First-principles data

Task: estimate the rev-vdW-DF2 result for an ultrathin sheet of PbAt2 (2L, θ = 180°, At atop At).
Answer: conduction band minimum below the vacuum level 4.09 eV

Q: What does HSE12s give for the (110) surface of zinc-blende InP (F-43m) (6.2 Å film)?
A: The conduction band minimum below the vacuum level is 4.44 eV.
In the lab, it shows a surface electron affinity of 4.4 eV ((110) face, derived from the photoelectric threshold).